[DFT (r2SCAN)] titanium silicide Ti5Si4 [Pnma]: average linear TEC at T = 100 K = 3.3 ppm/°C, average linear TEC at T = 200 K = 6.8 ppm/°C, average linear TEC at room temperature = 8.1 ppm/°C, average linear TEC at T = 400 K = 8.7 ppm/°C, average linear TEC at T = 500 K = 9.0 ppm/°C, average linear TEC at T = 700 K = 9.4 ppm/°C
[hybrid DFT (HSE06)] orthorhombic perovskite lanthanum yttriate, La 3d5/2 photoelectron line: binding energy below the valence band edge = 827.01 eV
[r²SCAN+rVV10] cubic thorium monoselenide (100)/cubic tantalum nitride (100) interface: work per unit area to separate the interface into two free surfaces = 1.30 J/m2, shortest film–substrate distance = 2.58 Å, V_CPD = -0.416 eV
[DFT-PBEsol] cadmium indium tin oxide Cd2In3Sn3O12 [R3]: crystal density = 7.16 g/cm3, energy relative to competing phases = 36 meV per atom, density of states at the Fermi level = 0.05 per eV per atom
[hybrid DFT (HSE06)] K2CaH3F [Immm]: computed direct band gap = 4.517 eV
[DFT (r2SCAN)] MgGa3 intermetallic [Pm-3m] (remark: without LO-TO splitting): top zone-centre optical mode = 232 cm-1
[DFT (r2SCAN)] Sr2Rh5InB2 [P4/mbm]: 2p-projected electron count per B site in the occupied bands = 2.4, EF-referenced center of mass of the occupied B 2p partial DOS = -3.90 eV
[r²SCAN+rVV10] iron titanium telluride FeTiTe2 [Pmna]: 5p-projected electron count per Te site in the occupied bands = 4.5, EF-referenced center of mass of the occupied Te 5p partial DOS = -3.23 eV
[r²SCAN and r²SCAN+rVV10] half-Heusler ThRhSb: highest polar longitudinal optical phonon frequency = 162 cm-1
[DFT (r2SCAN)] La4Rh2Pd5 [P2/m]: volume-normalized absorption cross section of a small nanosphere in water (400–700 nm) = 13 μm²/μm³, volume-normalized absorption cross section of a small nanosphere in water (700–1350 nm) = 5.5 μm²/μm³
[r²SCAN with hybrid band edges] amorphous La0.5Sc0.5O0.91N0.39 on GaN (remark: a learned potential made the glass; this method failed a lab check: barrier for electrons): electron tunneling barrier = 0.998 eV
[DFT (r2SCAN)] BaEuCu2S2F2 [P4mm]: absolute difference between majority- and minority-spin VBM energies = 1.54 eV, absolute difference between majority- and minority-spin CBM energies = 0.02 eV
[r²SCAN+rVV10] PdRh3Te8 [C2/m]: stiffness coefficient c46 = 7.5 GPa
[r²SCAN+rVV10] BaAg2SnTe3Se [P1]: centroid of the occupied Se 4p PDOS (E_VBM = 0) = -3.16 eV
[r²SCAN+rVV10 with HSE06 band edges] cubic germanium(110)/cubic silver iodide (110) heterointerface: Ev(Ge) - Ev(AgI) = 1.17 eV, Ec(Ge) - Ec(AgI) = -0.436 eV
[HSEsol] B2 TiCo [Pm-3m]: formation energy = -0.46 eV/atom [expt.: formation enthalpy = -0.428 eV/atom (298 K, direct synthesis calorimetry)]